Within r2SCAN+rVV10 shifted to the HSE06 gap, PbO in Pmn21 is found to have an a-axis refractive index at 589 nm of 2.82, a b-axis refractive index at 589 nm of 2.61 and a refractive index for 589 nm light polarised parallel to the c-axis of 2.77. When PbO (P4/nmm) is measured, the refractive index is 2.535 (at 671 nm, along c). When PbO (litharge, P4/nmm) is measured, the refractive index is 2.665 (at 589 nm, in the basal plane).
Within r2SCAN+rVV10, the (103) surface of TlEr3Te2 in Immm is found to have a surface energy per unit area of 0.8 J/m2.
Ba2YbReO6 in Fm-3m was studied in r2SCAN meta-GGA, where its Re ε_r at 633 nm wavelength equals 2.3 and its ε_2 at 633 nm equals 0.80.
Within r2SCAN+U, Sr2BiNiO6 in I4/m is found to have a slope of E_g versus pressure of -26.9 meV/GPa, a calculated volume deformation potential of the band gap a_V of 3.50 eV, a calculated logarithmic volume derivative of the minimum direct bandgap of -1.23 eV, a logarithmic derivative of the magnetic moment with respect to volume of 1.50 and a bulk modulus (K) of 130 GPa.
Y2AgGe in Amm2 was studied in HSE06 hybrid DFT, where its bulk modulus equals 74 GPa.
C in an interstitial position (C_{i}) in Al7BN8 in Cm (Δμ at the growth limit of lowest defect ΔH_f) was studied in r2SCAN with HSE06 band edges, where its charge-state +4 formation energy (E_F at the VB maximum) equals -3.52 eV, its charge-state +3 formation energy (E_F at the VB maximum) equals -1.77 eV, its charge-state 0 formation energy (E_F at the VB maximum) equals 4.21 eV, its charge-state -1 formation energy (E_F at the VB maximum) equals 7.78 eV and its charge-state -2 formation energy (E_F at the VB maximum) equals 11.70 eV.
The (011) surface of Rb2ZnI4 in P21/m (ending in Rb over I, from the bulk band edges) was studied in HSE06 hybrid DFT, where its surface ionisation energy equals 6.0 eV.
Within r2SCAN+U, MgVSiO5 in Cc is found to have a conduction-band density-of-states effective mass of 2.4 m0, a N_c at 300 K of 9.5e+19 per cm³, a spacing of the two lowest conduction bands in the spin channel of the CBM of 0.06 eV, an energy separation to the opposite-spin conduction band minimum of 0.79 eV, a valence-band hole effective mass of 4.6 m0 and a density of states effective mass of holes of 4.4 m0.
layered double perovskite BaLaCo2O6 was studied in r2SCAN+U, where its electron occupation of the 5p subshell per barium atom equals 5.9, its Ba 5p-band center vs. E_F (occupied states) equals -10.70 eV, its electron occupation of the 5d subshell per lanthanum atom equals 1.1, its La 5d-band center vs. E_F (occupied states) equals -2.92 eV, its electron occupation of the 4f subshell per lanthanum atom equals 0.2 and its La 4f-band center vs. E_F (occupied states) equals -1.95 eV.
Within r2SCAN shifted to the HSE06 gap, YZnNpO6 in P-31c is found to have a n_o(589 nm) of 2.30 and a refractive index for 589 nm light polarised parallel to the c-axis of 2.18.
Within r2SCAN meta-GGA, Zr5AgSb3 in P63/mcm is found to have an average on-site harmonic force constant for zirconium of 140 N/m, an average on-site harmonic force constant for silver of 100 N/m and an average on-site harmonic force constant for antimony of 142 N/m.
Within r2SCAN+rVV10, CuIn2Se3S in P1 is found to have an imaginary dielectric function ε_2 (interband only) at 3 eV of 5.1 and an imaginary dielectric function ε_2 (interband only) at 5 eV of 8.8.
Within r2SCAN+U, MgCo4P12O36 in P1 is found to have a P–O nearest-neighbor distance of 1.47 Å, a Co–O nearest-neighbor distance of 1.95 Å and a Mg–O nearest-neighbor distance of 2.05 Å.
Within DFT (PBEsol), ZrS in P4/nmm ((001)-plane biaxial strain: +1%) is found to have a calculated energy band gap of 0.0 eV. Experiment gives unstrained ZrS (NaCl type, Fm-3m) a band gap of 0 eV (a metal, no gap).
SrAg5Ge2 in Immm was studied in r2SCAN meta-GGA, where its Re ε_r at 633 nm wavelength equals -4.6 and its ε_2 at 633 nm equals 13.
Mg5GaSn in P4/mmm was studied in HSE06 hybrid DFT, where its mean atomic volume equals 22 Å^3/atom.
Within r2SCAN+rVV10, NaTlB2Cl8 in R-3 is found to have an EFG tensor eigenvalue V_zz for B of -0.145 ×10²¹ V/m², a η_Q(B) of 0.00, a B quadrupolar coupling constant C_Q (absolute value) of 0.142 MHz and a highest zero-field quadrupole resonance frequency of the B nuclei of 0.071 MHz.
Within r2SCAN+rVV10, C30H24Cl2CuN4O2 in P-1 is found to have an average Bader volume of N of 11.3 Å^3, an average Bader volume of H of 6.5 Å^3, an average Bader volume of Cu of 10.9 Å^3, an average Bader volume of C of 10.3 Å^3, an average Bader volume of O of 16.4 Å^3 and an average Bader volume of Cl of 32.6 Å^3.
NaLaSn2(P2Se6)(P2S6) in P1 was studied in HSE06 hybrid DFT, where its calculated energy band gap equals 2.6 eV.
Sc3Al3C2O5 in P63/mmc was studied in r2SCAN meta-GGA, where its mean polar LO phonon energy equals 79 meV.
Rb2Cu2ThS4 in C2/m was studied in r2SCAN meta-GGA, where its EFG tensor eigenvalue V_zz for Rb equals -3.18 ×10²¹ V/m², its η_Q(Rb) equals 0.20, its Rb quadrupolar coupling constant C_Q (absolute value) equals 10.3 MHz, its highest zero-field quadrupole resonance frequency of the Rb nuclei equals 5.17 MHz, its EFG tensor eigenvalue V_zz for Cu equals -1.13 ×10²¹ V/m² and its η_Q(Cu) equals 0.78.
Within r2SCAN meta-GGA, CeCuSn in P63mc is found to have a mean Bader effective charge Q_B of Ce of 1.42 e, a mean Bader effective charge Q_B of Cu of -0.53 e and a mean Bader effective charge Q_B of Sn of -0.89 e.
Cs2SnCd2Te4 in C2/m was studied in PET-OMat-S (machine-learned potential) (remark: without LO-TO splitting), where its ω_max(Γ) equals 153 1/cm.
Within r2SCAN meta-GGA, Bi2Zr2O7 in Fd-3m is found to have a bulk modulus of 166 GPa.